Calculations on LaLu<sub>2</sub>SbO<sub>6</sub> (R32) with AM05 yield a m<sub>h</sub>* (harmonic average over directions) of 2.164 mₑ.
Calculations on ReP<sub>2</sub> (P6<sub>3</sub>/mmc) with r²SCAN yield a calculated electronic band gap of 0.00 eV.
With PBE, we obtain for LiYbAs (P63/mmc) a calculated electronic band gap of 0.00 eV.
Calculations on FeNbF<sub>6</sub> (P-1) with r²SCAN+U yield a ρ of 3.82 g cm⁻³ and a decomposition energy (negative if stable) of 2 meV per atom.
Experimentally, Bi2Se3 (R-3m) has a volume of 28.38 Å³/atom (diffraction). Calculations on Bi2Se3 (C2/m) with r²SCAN+rVV10 yield a mean atomic volume of 30.4 Å³ per atom.
With PBEsol, we obtain for the (11-20) surface plane of Mg<sub>4</sub>AlSb (R-3m) (7.0 Å film) a nearest-neighbor distance averaged over all atoms of 2.783 Å, a z<sub>max</sub> − z<sub>min</sub> of the slab's atomic positions of 5.062 Å and a minimum atomic pair distance r<sub>min</sub> of 2.695 Å.
Calculations on CuWMoAl (F-43m) with r²SCAN yield a lowest zone-center optical phonon frequency (negative if imaginary) of 166.7 cm-1, a λ of 0.360 and an average distance an electron travels between collisions at room temperature of 7.260 nm.
Calculations on BaGeO<sub>3</sub> (R-3) with vdW-DF3-opt2 yield a mean atomic volume of 14.2 Å³ per atom.